Calculated properties

- theta-Al2O3, S at the O position, 4i site at (0.16, 0, 0.61), under the growth conditions most favorable for the defect: r2SCAN with HSE06 band edges (remark: further charges may be stable) formation energy with Fermi level at valence band top (charge +4) -2.25 eV, formation energy with Fermi level at valence band top (charge +3) -1.42 eV, formation energy with Fermi level at valence band top (charge +2) -0.93 eV, formation energy with Fermi level at valence band top (charge +1) 0.22 eV, formation energy with Fermi level at valence band top (charge 0) 1.57 eV
- TiSe3 (space group P21/m), at 600 K: r2SCAN+rVV10 median free path (heat carriers) 8.3 nm, median speed (heat carriers) 2.2 km/s, median lifetime (heat carriers) 3.5 ps
- CuMgPt2O6 (space group #65): r2SCAN meta-GGA electron mass (along b) 1.4 m_e, electron mass (along c) 2.4 m_e, electron mass (along a) 9.6 m_e
- Cs4HfS4 (space group #121): r2SCAN+rVV10 volume 37.8 Å³ per atom
- C2H6N2O (space group #19): r2SCAN+rVV10 hole mass (along b) 2.6 m_e, hole mass (along a) 6.0 m_e, hole mass (along c) 40 m_e
- α-SmB3O6: r2SCAN meta-GGA static dielectric constant 8.5
- Cu2Au7Al2 (space group #12): r2SCAN meta-GGA field gradient Vzz (Cu) 1.33 ×10²¹ V/m², field gradient's asymmetry (Cu) 0.55, quadrupole coupling size (Cu) 7.08 MHz, highest NQR line (Cu) 3.71 MHz, field gradient Vzz (Al) -1.17 ×10²¹ V/m², field gradient's asymmetry (Al) 0.27
- W2S2SeTe (space group P3m1), -1% biaxial strain in the (0001) plane: PBE0@PBE theoretical smallest direct gap 2.704 eV
- CsMgI3 (space group #194), conduction electrons: HSE06 + SOC Seebeck coefficient at 900 K (doping 1e+18 per cm³) -610 μV/K, Seebeck coefficient at 900 K (doping 1e+19 per cm³) -413 μV/K, Seebeck coefficient at 900 K (doping 1e+20 per cm³) -224 μV/K, Seebeck coefficient at 900 K (doping 1e+21 per cm³) -82 μV/K
- LiMgIrSn (space group #216): r2SCAN+rVV10 formation energy -0.48 eV per atom
- BaSr2RhO5 (space group #71): r2SCAN shifted to the HSE06 gap refractive index at long wavelengths 2.79, electronic permittivity 7.81, birefringence at long wavelengths 1.642, birefringence at 589 nm 1.182, onset of direct absorption at 1 per μm 1.70 eV
- Rb4H2S (space group #141): HSE06 hybrid DFT theoretical band gap 3.98 eV
- NpSe4Cl6 (space group #2): r2SCAN+rVV10 electron effective mass 6.50 electron masses
- ScVO4 (space group #14): r2SCAN meta-GGA (remark: has imaginary modes; without LO-TO splitting) highest zone-center phonon 807 cm⁻¹; vs lab value: ScVO4 (I41/a): highest zone-centre phonon 826.1 cm⁻¹ (powder, Raman)
- HgZn5S4Te2 (space group R3), +4.5% shear strain between [11-20] and [0001]: HSE06 hybrid DFT (remark: without LO-TO splitting) highest zone-center phonon 310 cm⁻¹
- ErNi4B (space group #191): r2SCAN meta-GGA elastic constant (C11) 292 GPa, elastic constant (C12) 109 GPa, elastic constant (C13) 123 GPa, elastic constant (C33) 331 GPa, elastic constant (C44) 77.2 GPa
- Y4Rh5In (space group #123): r2SCAN meta-GGA resistivity times mean free path along worst axis 24.7 ×10⁻¹⁶ Ω m²
- Ga2SbSe (space group #123): r2SCAN+rVV10 density 6.48 g/cm³, energy above competing phases 233 meV/atom, cohesive energy 3.10 eV/atom, states at Fermi level 0.31 per eV per atom
- Y3Al5O12 garnet: r2SCAN meta-GGA energy above hull 0.0 meV/atom, cohesive energy 6.80 eV/atom, density 4.55 g/cm³; vs lab value: density 4.55 g/cm³ (cubic, synthetic)
- Mg4AgCu(100) surface (space group #97), d_slab = 6.5 Å: EAM (force field) surface energy 0.57 J/m²
- R-3m Bi(01-12) on Cmc21 Si2N2O(010): r2SCAN+rVV10 with HSE06 band edges (remark: this method failed a lab check: a barrier's change between two metals on one substrate) electron barrier 4.51 eV, hole barrier 2.14 eV
- Sr3Pm2PuN6 (space group #12): r2SCAN meta-GGA (remark: 4f levels left out) energy above hull 3 meV/atom, density 7.23 g/cm³, net moment without 4f moments 2 μB per formula unit
- Li4Ca2MgSi2N6 (space group C2/m), electrons: HSE06 + SOC Seebeck coefficient at 900 K (doping 1e+18 per cm³) -688 μV/K, Seebeck coefficient at 900 K (doping 1e+19 per cm³) -491 μV/K, Seebeck coefficient at 900 K (doping 1e+20 per cm³) -299 μV/K, Seebeck coefficient at 900 K (doping 1e+21 per cm³) -147 μV/K
- La4YBi5 (space group #87): r2SCAN+rVV10 electrons per atom (filled shells, Bi 6p) 3.8, band centre from the Fermi level (filled shells, Bi 6p) -1.80 eV